First-principles data

formula; symmetry; system; method; remark; result; lab value
Cd4Pt2Ba; P4_2/mnm; -; DFT-r2SCAN; -; volume 22.7 Å³/atom; volume 22.34 Å³/atom (293 K, diffraction)
ordered Mg0.5Zn0.5O; P-6m2; -1% biaxial strain in the (0001) plane; DFT-PBEsol; -; computed smallest direct gap 1.921 eV; Mg0.5Zn0.5O (alloy, P63mc): band gap 4.5 eV (film)
Ca3BN3; P4/mmm; -; DFT-HSE06; -; volume 14.7 Å³/atom; volume 14.78 Å³/atom (diffraction)
Co3Ca2Ge5; Ibam; -; DFT-r2SCAN; -; net magnetic moment 0.11 μB/atom; -
V2Sr7O11; I4/mmm; -; r²SCAN+U; the magnetic order is undecided; "largest atomic moment 0.80 μB; lead of parallel spins over the best other order -3 meV per magnetic atom"; -
delafossite GaCuO2; -; at 2.5 GPa; PET-OMAD-S (machine-learned potential); -; "lowest optical phonon at the zone centre (negative if imaginary) 120.3 cm⁻¹; mean lattice thermal conductivity at 300 K 16.96 W/(m K); lattice thermal conductivity across the c axis at 300 K 14.31 W/(m K); lattice thermal conductivity along the c axis at 300 K 22.27 W/(m K); mean lattice thermal conductivity at 300 K with a single isotope of each element 17.20 W/(m K)"; -
CaBi2Te4; R-3m; -; r²SCAN+rVV10; -; net magnetic moment 0.00 μB/atom; -
Au2AgY2; I4/mmm; -; DFT-r2SCAN; -; net magnetic moment 0.00 μB/atom; -
TiGeO4; I-4; -; DFT-r2SCAN; -; "density 2.49 g/cm³; energy above competing phases 112 meV/atom; cohesive energy 5.78 eV/atom"; -
Na2ZnPo2; Ibam; -; r²SCAN+rVV10; -; net magnetic moment 0.00 μB/atom; -
InMn7O12; Im-3; -; DFT-r2SCAN; -; computed band gap 0.00 eV; -
Hg2CuS2I; Cmc2_1; -; DFT-r2SCAN; -; net magnetic moment 0.00 μB/atom; -
Li4Ge7O16; R-3m; -; DFT-r2SCAN; -; energy above competing phases 36 meV/atom; -
BiSrNaF6; P-3; -; G0W0 with spin-orbit coupling; -; computed band gap 7.54 eV; -
WTaTi2N2; P4mm; -; DFT-PBEsol; -; "elastic constant C33 283.5 GPa; elastic constant C44 99.81 GPa; Poisson's ratio (Hill average) 0.297; longitudinal speed of sound in a polycrystal 5.876 km/s; transverse speed of sound in a polycrystal 3.159 km/s; elastic Debye temperature 458.3 K"; -
CaBe2Ge2-type Ni2PrAs2; -; -; PBEsol, quasi-harmonic to first order; -; "mean linear thermal expansion at 300 K by PBEsol 12.3 10⁻⁶/K; mean linear thermal expansion from 300 to 1000 K by PBEsol 12.9 10⁻⁶/K; mean Grüneisen parameter at 300 K by PBEsol 2.00; thermal pressure coefficient at 300 K by PBEsol 4.85 MPa/K"; -
PbSiO3; Pbcm; -; r²SCAN+rVV10; -; "density 7.10 g/cm³; energy above competing phases 82 meV/atom; cohesive energy 5.62 eV/atom"; PbSiO3 (phase not stated): density 6.49 g/cm³ (given as specific gravity)
Cd2ZnF2Br4; I4/mmm; -; PET-MAD-S 1.6 (machine-learned potential); -; volume 29.8 Å³/atom; -
TaBaO3; Pm-3m; -3% biaxial strain in the (001) plane; DFT-PBEsol; -; "density 9.332 g/cm³; mean distance to the nearest neighbour 2.164 Å; shortest distance from Ta to its first shell of neighbours 1.980 Å; longest distance from Ta to its first shell of neighbours 2.078 Å; strain normal to the (001) plane 1.780 %"; -
delafossite-type TaCuN2; -; -; DFT-r2SCAN; -; volume 12.4 Å³/atom; volume 12.38 Å³/atom (293 K, diffraction)
AgK3Br4; R3m; -; r²SCAN+rVV10; -; "lowest optical vibration at Γ 29 cm⁻¹; highest vibration at Γ, with the longitudinal shift 173 cm⁻¹; mean frequency of the polar vibrations 72 cm⁻¹"; -
BaSr3Te4; Pm-3m; -; DFT (LDA); -; computed band gap 1.39 eV; -
Cu2AgIr; I-4m2; -; DFT-r2SCAN; -; "elastic constant C44 62.27 GPa; Drude plasma energy (mean over directions) 3.062 eV; Drude plasma energy (in the basal plane) 3.328 eV; Drude plasma energy (along c) 2.443 eV; resistivity times mean free path, ρλ (mean over directions) 16.71 10⁻¹⁶ Ω m²; resistivity times mean free path, ρλ (in the basal plane) 13.97 10⁻¹⁶ Ω m²"; -
La2NiMnO6; Pmma; -; DFT-r2SCAN; -; "largest atomic moment 2.60 μB; magnetisation 0.00 T; lead of parallel spins over the best other order -8 meV per magnetic atom"; "La2NiMnO6 (P21/c): net moment 0.495 μB/atom (roughly, at 5 K, from the saturation magnetisation, on a polycrystal); La2NiMnO6 (double perovskite): ordered moment 3 μB (ceramic, for Mn, neutron diffraction)"